DFT results

- K2TlBi (Pbcm, orthorhombic): r2SCAN+rVV10 mean Bader charge (K) 0.73 e, mean Bader charge (Tl) -0.26 e, mean Bader charge (Bi) -1.21 e
- Cu2MgGeTe4 (I-42m, tetragonal), Mg on the Cu site (MgCu), at the allowed chemical potentials that minimize its formation energy: r2SCAN+rVV10 with HSE06 band edges formation energy with Fermi level at valence band top (charge +1) 0.10 eV, formation energy with Fermi level at valence band top (charge 0) 0.95 eV
- Cr0.5V0.5Si2 (P6222, hexagonal), disordered solid solution: r2SCAN meta-GGA mean sizes of spin moments in atomic spheres (Cr) 0.27 μB, mean sizes of spin moments in atomic spheres (V) 0.22 μB
- Ti3C2Sb (P63/mmc, hexagonal): r2SCAN meta-GGA unscreened plasma energy of free electrons 4.62 eV, least unscreened plasma energy over polarisations 2.76 eV, lowest plasmon 19.68 eV, plasmonic quality −ε1/ε2 at 633 nm 0.32, sunlight absorbed by an opaque piece 42 %, daylight through a 10 nm film 36 %
- VAl (Cmmm, orthorhombic): r2SCAN meta-GGA (remark: metallic, and in good metals electrons carry most of the heat) electronic thermal conductivity by Wiedemann Franz at 300 K 59 W/(m K), bulk over shear modulus 1.38, longitudinal sound speed 7.07 km/s, transverse sound speed 4.29 km/s, mean sound speed 4.75 km/s, Debye temperature 579 K, minimum lattice thermal conductivity 1.5 W/(m K)
- Fm-3m TbTe(100) on Pnma MgB4(100): r2SCAN+rVV10 shortest distance across 2.59 Å
- La2Ag3AuAl4 (P-4m2, tetragonal): r2SCAN meta-GGA interband ε2 (3 eV) 6.4, interband ε2 (5 eV) 8.6
- HfTeSe4 (P2/m, monoclinic): RS-DDH computed band gap 1.11 eV
- K3Ho(PO4)2 (P21/m, monoclinic), at a temperature of 600 K: r2SCAN meta-GGA cubic forces at classical thermal displacements percent of harmonic 20
- Ag2ZnGeSe3Te (Ama2, orthorhombic): PET-OMAD-S (machine-learned potential) volume 25.7 Å³/atom
- Li3Mg2US6 (C2/m): r2SCAN meta-GGA formation energy -1.64 eV/atom
- Te (Pm-3m), at 4.5 GPa: HSE06 hybrid DFT volume 29.5 Å³/atom [experimental value: Te (P3121) at ambient pressure: volume 34.00 Å³/atom (diffraction)]
- InGa6P7 (R3, rhombohedral), neutral Ga monovacancy (VGa) (site 2 of 2), calculated in a cell of 28 atoms: PBEsol+D3(BJ) (remark: doubtful: the moment doesn't fit the electron count, so bands are partly filled on this k-mesh) computed widest gap near the Fermi level 1.191 eV, computed gap between filled and empty levels 0.000 eV
- indium phosphide (InP), complex formed by Be replacing In and Be replacing In (BeIn–BeIn): HSE06 hybrid DFT (remark: the host may rearrange around Be_In–Be_In(0)) binding energy (positive if they attract) (Fermi level at the valence band's top) 0.43 eV, binding energy (positive if they attract) (between neutral defects) 0.43 eV
- BaAg2S2 (I4/mmm): r2SCAN meta-GGA mean on site force constant (Ag) 46 N/m, mean on site force constant (Ba) 45 N/m, mean on site force constant (S) 69 N/m
- TiVW2 (F-43m, cubic): r2SCAN meta-GGA interband ε2 (3 eV) 19, interband ε2 (5 eV) 20
- boron nitride (BN) (F-43m, cubic), Si replacing B (SiB): HSE06 hybrid DFT net spin moment (charge +1) 0 μB, net spin moment (charge -1) 0 μB
- A-site-ordered perovskite GdCu3Mn4O12: r2SCAN+U reflectance (450 nm) 29 %, reflectance (550 nm) 22 %, reflectance (633 nm) 22 %, reflectance (650 nm) 23 %
- Sr2B5O9(OH)·H2O (P1, triclinic): r2SCAN meta-GGA refractive indices for light polarised (at θ = 37° from z and φ = 166° from x) 1.610, refractive indices for light polarised (at θ = 54° from z and φ = −29° from x) 1.618, refractive indices for light polarised (at θ = 82° from z and φ = 66° from x) 1.642
- Y3Hf3Rh9Si2 (P-62m, hexagonal): r2SCAN meta-GGA shear modulus 75.7 GPa, Young's modulus 198 GPa, Poisson ratio 0.31, density 10.2 g/cm³, hydrostatic bulk modulus 171 GPa, universal anisotropy index 0.03
- palladium selenite (PdSeO3) (C2/m, monoclinic): r2SCAN+rVV10 elastic constant (C11) 33.8 GPa, elastic constant (C12) 40.3 GPa, elastic constant (C13) 26.8 GPa, elastic constant (C22) 128 GPa, elastic constant (C23) 22.3 GPa, elastic constant (C33) 45.4 GPa
- LiCuBe6Al (P3m1, trigonal): r2SCAN meta-GGA shear modulus 113 GPa, Young's modulus 253 GPa
- ordered Cd0.8Hg0.2S0.8Te0.2 (Imm2, orthorhombic), biaxially strained by +1% in the (001) plane: DFT (PBEsol) computed band gap 0.26 eV
- Ag8InSn2 (C2/m, monoclinic): r2SCAN meta-GGA width of hyperbolic range 0.00 eV, mean interband ε2 from 800 to 2500 nm 50
- Ag3Bi3InSe8 (R-3m, rhombohedral): r2SCAN+rVV10 band centre from the Fermi level (filled shells, In 5s) -5.89 eV, electrons per atom (filled shells, In 5p) 1.7, electrons per atom (filled shells, Se 4p) 4.6, band centre from the Fermi level (filled shells, Se 4p) -2.68 eV
- Ba4La2Cu6O13 (Fmmm, orthorhombic): r2SCAN meta-GGA bulk modulus 108 GPa
- Ca2MgPd5Ga2 (P4/mbm, tetragonal): r2SCAN meta-GGA field gradient Vzz (Ca) 1.68 ×10²¹ V/m², field gradient's asymmetry (Ca) 0.67, quadrupole coupling size (Ca) 1.66 MHz, highest NQR line (Ca) 0.338 MHz, field gradient Vzz (Mg) -0.38 ×10²¹ V/m², field gradient's asymmetry (Mg) 0.00
- Ta4MnSi (P4/mcc, tetragonal): r2SCAN meta-GGA formation energy -0.23 eV/atom
- Fm-3m PtIn2(110) on F-43m CdSe(110): r2SCAN+rVV10 shortest distance across 2.75 Å, interface dipole -0.25 eV
- α-Al2O3 (R-3c), N on O's site next to Y on Al's site: r2SCAN meta-GGA binding energy (positive if they attract) (N_O(+1) + Y_Al(0) → N_O–Y_Al(+1)) 0.42 eV, binding energy (positive if they attract) (N_O(0) + Y_Al(0) → N_O–Y_Al(0)) 0.11 eV, binding energy (positive if they attract) (N_O(-1) + Y_Al(0) → N_O–Y_Al(-1)) -0.23 eV
- PoS2 (P-3m1, trigonal): HSE06+D3 formation energy -0.02 eV/atom
- PbB2S4 (Cccm, orthorhombic): r2SCAN shifted to the HSE06 gap+SOC computed onset above band gap 0.38 eV, onset of direct absorption at 10 per μm 3.03 eV, direct absorption at 589 nm 0.00 per μm, efficiency of an ideal solar cell 0.5 μm thick by direct absorption 7.1 %